Compound; Space group; Case; experiment; Method; Mean atomic volume [Å³/atom]
niobium arsenide; I4₁md, tetragonal; -; volume 17.39 Å³/atom (diffraction); GGA-PBE; 17.7
Mg2NiCo2O5; I4/mmm; -; -; r2SCAN+U; 9.4
SrMnBr₄; P2/m, monoclinic; -; -; r2SCAN+U+rVV10; 31.5
anti-Th3P4-type La₄Sb₃; -; -; volume 32.08 Å³/atom (diffraction); GGA-PBE; 32.7
(NH₄)₂TcCl₆; Fm-3m, cubic; -; -; r2SCAN+rVV10; 13.7
MoAs₂P₆; C2/m, monoclinic; -; -; r²SCAN; 19.1
cubic gallium antimonide; -; +0.75% uniaxial deformation along [111]; -; GGA-PBEsol; 28.6
WRuB₄; P-6m2, hexagonal; -; -; r²SCAN; 9.2